First-principles data

MACE-MPA-0 (machine-learned potential) predicts that calcium manganese oxide (CaMnO2) (P4/mmm) (remark: not the ground state) has an atomic volume of 13.2 Å³/atom.
r²SCAN+rVV10 predicts that lithium vanadium chloride (LiVCl4) (P2/c) has an atomic volume of 20.9 Å³/atom.
rVV10 predicts that C6H6S6 (P21/c) (+1.6% [010] uniaxial strain) has an atomic volume of 13.4 Å³/atom. Measurements on unstrained C6H6S6 (P21/c) find a volume of 13.81 Å³/atom (293 K, diffraction).
r²SCAN predicts that half-Heusler CoTiSb has an atomic volume of 16.7 Å³/atom.
r²SCAN gives Sr6HoScB6O18 (R-3) an atomic volume of 12.5 Å³/atom.
r²SCAN+U gives copper iron chromium oxide (Cu2FeCrO4) (P2/m) an atomic volume of 11.2 Å³/atom.
r²SCAN gives PdGa2 intermetallic (Fm-3m) an atomic volume of 17.3 Å³/atom.
vdW-DF3-opt2 gives PbCu2SiSe2Te2 (C2) an atomic volume of 24.9 Å³/atom.
r²SCAN+rVV10 predicts that C9H10N2O4S (P21) has an atomic volume of 9.3 Å³/atom.
PET-MAD-S 1.6 (machine-learned potential) gives In3Pd3Pt3Sc2Zr (Imm2) (+2% equibiaxial strain in (100)) an atomic volume of 18.0 Å³/atom.
r²SCAN+rVV10 predicts that C7H5O2Cl (P-1) has an atomic volume of 10.4 Å³/atom. In experiments on C7H5O2Cl (P-1), the volume is 11.12 Å³/atom (200 K, diffraction).
r²SCAN gives SF7B (Pnma) an atomic volume of 13.3 Å³/atom. As measured, it has a volume of 13.77 Å³/atom (diffraction).
r²SCAN predicts that ScYGeO5 (C2/c) has an atomic volume of 12.6 Å³/atom.
rVV10 predicts that cerium boride (CeB4) (P4/mbm) has an atomic volume of 10.6 Å³/atom. Experiment gives it a volume of 10.62 Å³/atom (diffraction).
r²SCAN predicts that AgAu4Bi intermetallic (P6/mmm) has an atomic volume of 19.8 Å³/atom.
r²SCAN predicts that CrThSe3 (Pnma) has an atomic volume of 23.8 Å³/atom.